First-principles data

crystal	symmetry	system	theory	remark	result	measured
VRhPt	Cmcm	-	DFT-r2SCAN	-	energy above hull 14 meV/atom; cohesive energy 5.80 eV/atom; states at Fermi level 0.76 per eV per atom; unenhanced Sommerfeld coefficient 5.40 mJ/(mol K²); density 13.92 g/cm³; formation energy with spin-orbit coupling -0.528 eV/atom	-
tetragonal barium tungsten oxide (BaWO4)	-	-	a learned potential, quasi-harmonic to first order, at constant pressure, without any electrons' part, on a structure that the potential relaxed and DFT didn't	-	heat capacity at constant pressure at 300 K by a learned potential 117.0 J/(mol K)	heat capacity 133.8 J/(mol K) (298 K)
La3Zn	P4/mmm, no. 123	-	DFT-r2SCAN	-	energy above hull 0.0 meV/atom; cohesive energy 3.51 eV/atom; states at Fermi level 0.78 per eV per atom; unenhanced Sommerfeld coefficient 7.32 mJ/(mol K²); density 6.17 g/cm³	-
La2Mn3FeSi4	P-4m2, no. 115	-	DFT-r2SCAN	-	energy above hull 12 meV/atom; cohesive energy 4.68 eV/atom; states at Fermi level 0.27 per eV per atom; unenhanced Sommerfeld coefficient 6.4 mJ/(mol K²); density 5.65 g/cm³	-
Sc3CoAl3Si2	P-62m, no. 189	-	DFT-r2SCAN	-	energy above hull 0.0 meV/atom; cohesive energy 4.84 eV/atom; states at Fermi level 0.30 per eV per atom; unenhanced Sommerfeld coefficient 6.30 mJ/(mol K²); density 3.72 g/cm³	-
Mn2MoN	R3m, no. 160	-1% biaxial strain in the (11-20) plane	PBEsol+DMFT	-	electronic heat capacity coefficient γ 21.296 mJ/(mol K²)	-
Hf2Rh5PtB	Cm, no. 8	-	r2SCAN, quasi-harmonic to first order, at constant pressure, with the electrons' part, if any	-	heat capacity at constant pressure at 300 K by r2SCAN 212.4 J/(mol K)	-
Sc4Pt4BiSb3	P-43m	-	DFT-PBEsol	-	mean linear thermal expansion coefficient at 300 K 8.813 10⁻⁶/K; mean Grüneisen parameter at 300 K 1.745; heat capacity at constant pressure at 300 K 287.9 J/(mol K); entropy at 298.15 K 424.1 J/(mol K)	-
Zr2MoCo	P4/mmm, no. 123	-	DFT-r2SCAN	-	energy above hull 92 meV/atom; cohesive energy 5.55 eV/atom; states at Fermi level 0.78 per eV per atom; unenhanced Sommerfeld coefficient 7.32 mJ/(mol K²); density 7.97 g/cm³	-
Ni2HfTe3	P21/m, no. 11	-	r2SCAN+rVV10	-	energy above hull 60 meV/atom; cohesive energy 4.55 eV/atom; states at Fermi level 0.64 per eV per atom; unenhanced Sommerfeld coefficient 9.06 mJ/(mol K²); density 7.90 g/cm³; formation energy with spin-orbit coupling -0.545 eV/atom	-
Pd2CuSb	Fm-3m, no. 225	-	DFT-r2SCAN	-	energy above hull 53 meV/atom; cohesive energy 3.94 eV/atom; states at Fermi level 0.52 per eV per atom; unenhanced Sommerfeld coefficient 4.88 mJ/(mol K²); density 10.52 g/cm³; formation energy with spin-orbit coupling -0.273 eV/atom	-
MgY2HfO6	R-3	-	DFT-PBEsol	-	lowest optical phonon at the zone centre (negative if imaginary) 123.8 cm⁻¹; mean electronic relative permittivity 4.217; mean linear thermal expansion coefficient at 300 K 0.001 10⁻⁶/K; mean Grüneisen parameter at 300 K 0.000; heat capacity at constant pressure at 300 K 196.1 J/(mol K); entropy at 298.15 K 199.2 J/(mol K)	-
ZrPdSb2	P4/nmm, no. 129	-	DFT-r2SCAN	-	energy above hull 103 meV/atom; cohesive energy 4.32 eV/atom; states at Fermi level 0.28 per eV per atom; unenhanced Sommerfeld coefficient 2.60 mJ/(mol K²); density 8.62 g/cm³; formation energy with spin-orbit coupling -0.593 eV/atom	-
TaAs (tantalum monoarsenide)	I41md, no. 109	at 4 GPa	DFT-PBEsol	-	lowest optical phonon at the zone centre (negative if imaginary) 128.5 cm⁻¹; mean linear thermal expansion coefficient at 300 K 5.511 10⁻⁶/K; mean Grüneisen parameter at 300 K 1.493; heat capacity at constant pressure at 300 K 46.44 J/(mol K); entropy at 298.15 K 58.84 J/(mol K)	-
SrMoO3	Imma	-	PBEsol+DMFT at 600 K, paramagnetic	-	mass enhancement by DMFT 1.62; electronic heat capacity coefficient γ by DMFT, per formula unit 7.6 mJ/(mol K²); largest instantaneous local moment along one axis by DMFT 1.80 μB; paramagnet's largest lasting local moment along one axis by DMFT 0.59 μB; paramagnet's gap by DMFT 0.0 eV	Sommerfeld coefficient 7.9 mJ/(mol K²) (roughly, from the heat capacity, on single crystals)
amorphous Ge45S55	-	-	r2SCAN+rVV10	a learned potential made the glass	vibrational entropy at 300 K 3.92 k_B per atom; zero-point energy 37.5 meV/atom	-
Ca2PtGa10	I4/mmm, no. 139	-	DFT-r2SCAN	-	energy above hull 0.0 meV/atom; cohesive energy 3.43 eV/atom; states at Fermi level 0.26 per eV per atom; unenhanced Sommerfeld coefficient 8.1 mJ/(mol K²); density 6.47 g/cm³; formation energy with spin-orbit coupling -0.482 eV/atom	-
Sn3PS4F3	R3, no. 146	-	DFT-r2SCAN	-	vibrational entropy (50 K) 67 J/(mol K); vibrational entropy (100 K) 152 J/(mol K); vibrational entropy (200 K) 283 J/(mol K); vibrational entropy (298 K) 376 J/(mol K); vibrational entropy (600 K) 556 J/(mol K); vibrational entropy (1000 K) 693 J/(mol K)	-
Y2ScCu3	P4/mmm, no. 123	-	DFT-r2SCAN	-	energy above hull 26 meV/atom; cohesive energy 4.22 eV/atom; states at Fermi level 0.57 per eV per atom; unenhanced Sommerfeld coefficient 8.10 mJ/(mol K²); density 5.89 g/cm³	-
K2Ni12As7	P-6, no. 174	-	DFT-r2SCAN	-	energy above hull 94 meV/atom; cohesive energy 3.96 eV/atom; states at Fermi level 0.61 per eV per atom; unenhanced Sommerfeld coefficient 30.2 mJ/(mol K²); density 7.35 g/cm³	-
W2IrB2	P4/mbm, no. 127	-	DFT-r2SCAN	-	energy above hull 64 meV/atom; cohesive energy 7.40 eV/atom; states at Fermi level 0.29 per eV per atom; unenhanced Sommerfeld coefficient 3.40 mJ/(mol K²); density 17.09 g/cm³; formation energy with spin-orbit coupling -0.297 eV/atom	-
Sc3SeS2	Immm, no. 71	-	PBEsol, harmonic, at constant volume	-	harmonic heat capacity at 298 K by PBEsol 136.8 J/(mol K)	-
MnCu4In	F-43m, no. 216	-	DFT-r2SCAN	-	energy above hull 0.0 meV/atom; cohesive energy 3.59 eV/atom; states at Fermi level 0.30 per eV per atom; unenhanced Sommerfeld coefficient 4.26 mJ/(mol K²); density 8.53 g/cm³	-
ZrPdNiAl	P-6m2, no. 187	-	PBEsol+DMFT	-	electronic heat capacity coefficient γ 7.612 mJ/(mol K²)	-
Th6Cd7	Pbam, no. 55	-	DFT-r2SCAN	-	energy above hull 3 meV/atom; cohesive energy 3.49 eV/atom; states at Fermi level 0.71 per eV per atom; unenhanced Sommerfeld coefficient 21.7 mJ/(mol K²); density 10.48 g/cm³; formation energy with spin-orbit coupling -0.169 eV/atom	-
ScNi2Si	P63/mmc, no. 194	-	DFT-r2SCAN	-	energy above hull 40 meV/atom; cohesive energy 5.25 eV/atom; states at Fermi level 0.49 per eV per atom; unenhanced Sommerfeld coefficient 4.68 mJ/(mol K²); density 5.81 g/cm³	-
ordered Hg0.25Cd0.75S	P-43m, no. 215	-	r2SCAN+rVV10	-	vibrational entropy (50 K) 16.4 J/(mol K); vibrational entropy (100 K) 33.2 J/(mol K); vibrational entropy (200 K) 59.0 J/(mol K); vibrational entropy (298 K) 77.0 J/(mol K); vibrational entropy (600 K) 110.4 J/(mol K); vibrational entropy (1000 K) 135.6 J/(mol K)	-
MoOI4	I4/m, no. 87	-	PBEsol+DMFT	-	electronic heat capacity coefficient γ 4.764 mJ/(mol K²)	-
TaMn2B	Cmcm	-	PBEsol+DMFT	-	electronic heat capacity coefficient γ 7.476 mJ/(mol K²)	-
ordered W0.75Mo0.25	Cmmm, no. 65	-	PBEsol+DMFT	-	electronic heat capacity coefficient γ 1.183 mJ/(mol K²)	-
AgCu2SbSe4	I-42m, no. 121	-	DFT-r2SCAN	-	energy above hull 15 meV/atom; cohesive energy 3.12 eV/atom; states at Fermi level 0.05 per eV per atom; unenhanced Sommerfeld coefficient 0.96 mJ/(mol K²); density 5.78 g/cm³; formation energy with spin-orbit coupling -0.205 eV/atom	-
Sn2O3 (ditin trioxide)	R-3, no. 148	-	r2SCAN+rVV10	-	isochoric heat capacity (50 K) 19.5 J/(mol K); isochoric heat capacity (100 K) 44.5 J/(mol K); isochoric heat capacity (200 K) 79.5 J/(mol K); isochoric heat capacity (298 K) 98.0 J/(mol K); isochoric heat capacity (600 K) 116.5 J/(mol K); isochoric heat capacity (1000 K) 121.5 J/(mol K)	-